First-principles data

We ran r²SCAN on TiZr₃Ba₄O₁₂ (I4mm, tetragonal) and found that its Frohlich mass (hole) is 2.1 m_e and its Frohlich mass (electron) is 0.91 m_e.
When Ga₇P₅As₂ (R3m, rhombohedral) is calculated with LDA, the computed smallest direct gap is 1.033 eV.
We ran r²SCAN on strontium nitride fluoride (Fd3̄m, cubic) and found that its volume is 18.9 Å³/atom.
When SnSiP (Cmcm, orthorhombic) is calculated with r²SCAN+rVV10, the elastic constant (C44) is 65.7 GPa, the elastic constant (C55) is 25.2 GPa and the elastic constant (C66) is 11.8 GPa.
We ran r²SCAN on Sc5Ir2Au2 (Cmce) and found that its permittivity at 633 nm (ε1) is -3.8 and its permittivity at 633 nm (ε2) is 19.
When potassium monouranate (I4/mmm, tetragonal) is calculated with rVV10+U, the volume is 18.2 Å³/atom. Experiment gives K2UO4 (I4/mmm) a volume of 17.62 Å³/atom (diffraction).
When PdLi₂Br₆ (R3̄, rhombohedral) is calculated with r²SCAN+D3(BJ), the mean electron mass is 1.48 m_e.
When Cr₃AlLi₄O₈ (P2/m, monoclinic) is calculated with r²SCAN + spin-orbit coupling, the magnetic anisotropy constant is 0.21 MJ/m³ and the magnetic anisotropy energy is 0.060 meV per magnetic atom.
When W₂GaLiO₈ (P2/c, monoclinic) (temp. 300 K) is calculated with r²SCAN, the frequency below which heat is carried (50%) is 66 cm-1 and the frequency below which heat is carried (90%) is 214 cm-1.
We ran r²SCAN on Sr2PtRhO6 (C2/m) and found that its nearest neighbours (Rh–O) is 1.99 Å, its nearest neighbours (Pt–O) is 2.03 Å and its nearest neighbours (Sr–O) is 2.39 Å.
When NS₂ (P4₂nm, tetragonal) (at p = 4 GPa) is calculated with HSE06+D3(BJ), the computed smallest direct gap is 1.950 eV.
When Te on Hg's site in Hg2ZnTe3 (Cc) (site 4a at 0 0.08 0, in the growth that favours it most) is calculated with r²SCAN+rVV10 with HSE06 band edges, the formation energy with Fermi level at valence band top (charge +2) is 1.29 eV, the formation energy with Fermi level at valence band top (charge +1) is 1.33 eV, the formation energy with Fermi level at valence band top (charge 0) is 1.60 eV, the formation energy with Fermi level at valence band top (charge -1) is 2.49 eV and the formation energy with Fermi level at valence band top (charge -2) is 3.30 eV.